r²SCAN predicts that hexagonal Ba2Ge (P-62m) has a volume of 39 Å³/atom. Experimentally, Ba2Ge (Pnma) has a volume of 38.42 Å³/atom (diffraction). HSE06 gives monoclinic GeTe2 (C2/c) a calculated band gap with spin-orbit coupling of 0.00 eV. When GeTe2 (cubic) is measured, the optical gap is 0.7 eV (film, annealed at 200 °C, crystallised, some Te-Te bonds, Tauc plot). r²SCAN gives cubic NbCoRuGa (F-43m) an interband ε2 (0.5 eV) of 33, an interband ε2 (0.75 eV) of 19, an interband ε2 (1 eV) of 14, an interband ε2 (1.25 eV) of 21, an interband ε2 (1.5 eV) of 22 and an interband ε2 (2 eV) of 16. r2SCAN+U predicts that CsInNpF6 (P312) has a sizes of spin moments (with spin-orbit coupling, Np) of 2.46 μB and a net spin moment (with spin-orbit coupling) of 2.87 μB per formula unit. r²SCAN gives rhombohedral La2Pd2Cu15 (R-3m) a reflectance (450 nm) of 59 %, a reflectance (550 nm) of 56 %, a reflectance (633 nm) of 58 % and a reflectance (650 nm) of 60 %. r²SCAN predicts that a (210) slab of orthorhombic MnAlGe (Pnma) (MnAlGe-terminated, with MnAlGe beneath) has a work function of 4.2 eV. r2SCAN + SOC predicts that mobile electrons in orthorhombic Ba2ZnS3 (Pnma) has a highest power factor over relaxation time (300 K) of 4.1 ×10¹⁰ W/(m K² s), a highest power factor over relaxation time (600 K) of 12 ×10¹⁰ W/(m K² s) and a highest power factor over relaxation time (900 K) of 22 ×10¹⁰ W/(m K² s). r²SCAN gives hexagonal Mg3Ni2RhIn3 (P-62m) a nearest neighbours (Mg–Rh) of 2.62 Å, a nearest neighbours (Mg–Ni) of 2.73 Å and a nearest neighbours (Ni–In) of 2.82 Å. r²SCAN predicts that tetragonal La6InGa (P4/mmm) has a nearest neighbours (La–Ga) of 3.49 Å, a nearest neighbours (La–La) of 3.49 Å and a nearest neighbours (La–In) of 3.54 Å. MACE-MPA-0 (machine-learned potential) gives rhombohedral La2GeTiO6 (R-3) a bulk modulus of 126 GPa. r²SCAN gives tetragonal SrMgAu2Sn (I-4m2) a states at the Fermi level per eV per atom of its element (Sr 4d) of 0.79, a states at the Fermi level per eV per atom of its element (Au 5d) of 0.10, a states at the Fermi level per eV per atom of its element (Sn 5s) of 0.037 and a states at the Fermi level per eV per atom of its element (Sn 5p) of 0.82. r²SCAN predicts that tetragonal TiNbZn6 (P4/mmm) has a field gradient Vzz (Ti) of -0.21 ×10²¹ V/m², a field gradient's asymmetry (Ti) of 0.00, a quadrupole coupling size (Ti) of 1.23 MHz, a highest NQR line (Ti) of 0.263 MHz, a field gradient Vzz (Nb) of -0.60 ×10²¹ V/m² and a field gradient's asymmetry (Nb) of 0.00. r²SCAN predicts that monoclinic La2Y3Ni2 (C2/m) has an elastic constant (C46) of 1.1 GPa. r2SCAN+DMFT at 600 K with a fixed double counting gives monoclinic MnIr5 (P2/m) a magnetic ions' share of the states at the poorer edge of the gap by DMFT, taken as 0 if there is no gap or a wide band sets it of 0.00 % and a mean lasting moment of the Mn atoms by DMFT of 2.25 μB. WC gives tetragonal Ta4Pd (I4/m) (under 2.5 GPa pressure) a density of states within about 0.2 eV of the Fermi level of 0.897 states/eV per atom. HSE06 + SOC predicts that valence-band holes in tetragonal In2S3 (I4_1/amd) has a Seebeck coefficient at 900 K (doping 1e+18 per cm³) of 720 μV/K, a Seebeck coefficient at 900 K (doping 1e+19 per cm³) of 522 μV/K, a Seebeck coefficient at 900 K (doping 1e+20 per cm³) of 324 μV/K and a Seebeck coefficient at 900 K (doping 1e+21 per cm³) of 135 μV/K.